First-principles data

Experimentally, Y2SiO5 (C2/c) has an electronic permittivity of 3.16 (greatest principal value, infrared generalized ellipsometry) and a refractive index of 1.785 (single crystal, at 633 nm, printed as n_xy). At the DFT-r2SCAN level, X2 phase yttrium monosilicate shows an electronic part of the relative permittivity (ε_el) of 3.30, an ionic part of the relative permittivity of 7.69, a RI of 1.82, a double refraction of 0.027, a reflectance R (hν < E_g) of 0.084 and an electronic polarizability α_e of 11.1 Å³ per formula unit.

Experimentally, CuAlO2 (R-3m) has an electronic permittivity of 3.6 (single crystal, along c, refractive index from interference fringes). At the DFT-HSE06 level, delafossite copper(I) aluminate (space group R-3m) shows an electronic part of the relative permittivity (ε_el) of 4.58, a RI of 2.14, a double refraction of 0.263, a reflectance R (hν < E_g) of 0.132 and an electronic polarizability α_e of 5.14 Å³ per formula unit.

According to DFT-r2SCAN, hexagonal zinc metatitanate has an electronic part of the relative permittivity (ε_el) of 5.32, an ionic part of the relative permittivity of 19.1, a RI of 2.31, a double refraction of 0.226, a reflectance R (hν < E_g) of 0.156 and an electronic polarizability α_e of 7.26 Å³ per formula unit.

At the DFT-HSE06 level, Ag2Cr2O7 (space group P-1) shows an electronic part of the relative permittivity (ε_el) of 4.87, a RI of 2.21, a double refraction of 0.206, a reflectance R (hν < E_g) of 0.142 and an electronic polarizability α_e of 19.6 Å³ per formula unit.

According to r2SCAN+rVV10 and HSE06, manganese silicon telluride (space group P-31c) has an electronic part of the relative permittivity (ε_el) of 9.53, an ionic part of the relative permittivity of 5.65, a RI of 3.09, a double refraction of 0.323, a reflectance R (hν < E_g) of 0.261 and an electronic polarizability α_e of 53.1 Å³ per formula unit.

Measurements on MgSiO3 (P21/c) find a refractive index of 1.654 (clinoenstatite, at 589 nm) and a size of the birefringence of 0.009 (clinoenstatite, single crystal, at 589 nm). Measurements on MgSiO3 (Pbca) find an electronic permittivity of 2.66 (along c, 60 K, polarised infrared reflectance). At the DFT-HSE06 level, clinoenstatite (magnesium metasilicate) shows an electronic part of the relative permittivity (ε_el) of 2.69, a RI of 1.64, a double refraction of 0.010, a reflectance R (hν < E_g) of 0.059 and an electronic polarizability α_e of 4.46 Å³ per formula unit.